crystal	space group	system	functional	remark	result
MgCd4S5	R3m	Cd vacancy, site 3a at 0 0 0.8, in the growth that favours it most	r²SCAN+rVV10 with HSE06 band edges	further charges may be stable	defect formation energy with EF halfway between the VBM and CBM 2.10 eV
Al₅GdLu₂O₁₂	I4̄2d	-	an estimate of Ce³⁺'s light (PBEsol ΔSCF and a learned potential's force constants, scaled to measurement)	-	estimated Ce³⁺ 5d→4f emission energy 2.58 eV
CoGeRhV	I4̄m2	-	r2SCAN	-	stiffness coefficient c11 267 GPa; stiffness coefficient c12 172 GPa; stiffness coefficient c13 190 GPa; stiffness coefficient c33 310 GPa; stiffness coefficient c44 83.6 GPa; stiffness coefficient c66 118 GPa
Ca₃SiO₅ (tricalcium silicate)	P6₃mc	-	r2SCAN	-	stiffness coefficient c11 211 GPa; stiffness coefficient c12 82.0 GPa; stiffness coefficient c13 61.1 GPa; stiffness coefficient c33 141 GPa; stiffness coefficient c44 49.5 GPa
CaAuF6	P-1	-	r2SCAN	-	dE_g/dP 3.8 meV/GPa; calculated dE_g/d ln V -0.14 eV; calculated V(∂Eg^dir/∂V) -0.26 eV; logarithmic volume derivative of the magnetic moment -0.08; bulk modulus 36.6 GPa
CPSc₃	Cmcm	-	r2SCAN	-	dNN(Sc–C) 2.26 Å; dNN(Sc–P) 2.65 Å
C₂CoLu	Amm2	-	optB88-vdW	-	atomic volume 11 Å^3/atom
BeAl₂O₄ (beryllium aluminum oxide)	Pnma	temperature: 300 K	r2SCAN	-	lattice contribution to the thermal conductivity along a within one grain of size 100 nm 13 W/(m·K); b-axis κph within one 100 nm crystallite 20 W/(m·K); c-axis lattice thermal conductivity of a single 100 nm grain 19 W/(m·K)